DFT results

compound & space group & case & theory & remark & result & experiment \\
\hline
Cs2LiCeI6 & #225 & - & r²SCAN+U & - & energy above hull 8 meV/atom; density 4.29 g/cm³ & - \\
AsSe & #139 & - & rev-vdW-DF2 & - & volume 23 Å³ per atom & AsSe (P21/c): volume = 26.65 Å³/atom (diffraction) \\
Ca2Ni3Si2 & C2/m & - & r2SCAN & - & interband ε2 (0.5 eV) 62; interband ε2 (0.75 eV) 30; interband ε2 (1 eV) 17; interband ε2 (1.25 eV) 17; interband ε2 (1.5 eV) 16; interband ε2 (2 eV) 14 & - \\
La2ZnMnO6 & #148 & - & r²SCAN+U & - & electron effective mass 1.40 electron masses & - \\
CsCl-type USb & - & - & r²SCAN+rVV10 & - & band centre from the Fermi level (filled shells, Sb 5p) -2.60 eV & - \\
rutile GeO2 & #136 & complex formed by a substitutional N impurity at the O site and H in an interstitial position & r2SCAN & N_O–H_i(+6) can rearrange into a lower defect; N_O–H_i(+6) may not be converged; the host may rearrange around N_O–H_i(+6) & metastable transition level above valence band (+6/+5) -0.96 eV & - \\
orthorhombic-I ZrO2 & - & holes in the valence band & HSE06 + spin-orbit coupling & - & Seebeck coefficient at 300 K (doping 1e+18 per cm³) 703 μV/K; Seebeck coefficient at 300 K (doping 1e+19 per cm³) 505 μV/K; Seebeck coefficient at 300 K (doping 1e+20 per cm³) 309 μV/K; Seebeck coefficient at 300 K (doping 1e+21 per cm³) 130 μV/K & - \\
pyrite-type PtBi2 & - & - & r2SCAN & - & bulk modulus 93 GPa & - \\
Nb2Co7 & #69 & - & r2SCAN & - & density 9.03 g/cm³ & - \\
CaAl4O7 & C2/c & - & r²SCANh & - & theoretical band gap 5.7 eV & - \\
cubic Laves phase CaPd2(210) & - & - & r2SCAN & - & surface energy 1.3 J/m² & - \\
ScZrPdPt & F-43m & - & r2SCAN & - & wavelength (dip in reflectance) 440 nm; reflectance (dip in reflectance) 20 % & - \\